{"formula": "weberite-type NbLa3O7", "sg": "Pnma, No. 62", "case": "electron transport", "xc": "HSE06+SOC", "Seebeck coefficient at 600 K (doping 1e+18 per cm³) [μV/K]": -726, "Seebeck coefficient at 600 K (doping 1e+19 per cm³) [μV/K]": -528, "Seebeck coefficient at 600 K (doping 1e+20 per cm³) [μV/K]": -330, "Seebeck coefficient at 600 K (doping 1e+21 per cm³) [μV/K]": -136}
{"formula": "cubic NiMnTaTi", "sg": "F-43m, No. 216", "case": "biaxially strained by -0.5% in the (001) plane", "xc": "PET-MAD-S 1.6 (machine-learned potential)", "lowest optical phonon at the zone centre (negative if imaginary) [cm⁻¹]": 76.66}
{"formula": "orthorhombic GaCaB3O7", "sg": "Cmme, No. 67", "xc": "DFT-r2SCAN", "energy of formation [eV/atom]": -2.69}
{"formula": "rhombohedral Sn3Ca2O8", "sg": "R-3m, No. 166", "xc": "a hybrid's calculation of manganese's light (HSE06 ΔSCF on r²SCAN+U's structure, scaled to measurement)", "energy of Mn²⁺'s emission [eV]": 2.018}
{"formula": "A15 V3As", "sg": "Pm-3n", "xc": "DFT-r2SCAN", "colour CIELAB (L*)": 83, "colour CIELAB (a*)": 1, "colour CIELAB (b*)": 1, "colour CIELAB (C*)": 2}
{"formula": "wurtzite GaN", "sg": "P63mc", "case": "C on Ga's site next to Si on Ga's site", "xc": "DFT-r2SCAN", "remark": "at or just beyond a band edge in HSE06", "transition level above valence band (+1/0) [eV]": 2.73}
{"formula": "orthorhombic SnZn2O4", "sg": "Cmmm, No. 65", "case": "(110) slab, top layer Zn, then O, from the bulk band edges", "xc": "DFT-r2SCAN", "surface ionization energy [eV]": 6.45, "measured": "SnZn2O4 (Fd-3m): surface ionisation energy = 7.94 eV"}
{"formula": "orthorhombic InSrRbO3", "sg": "Cmcm, No. 63", "xc": "DFT-r2SCAN", "hole mass (along c) [m_e]": 1.1, "hole mass (along a) [m_e]": 10, "hole mass (along b) [m_e]": 11}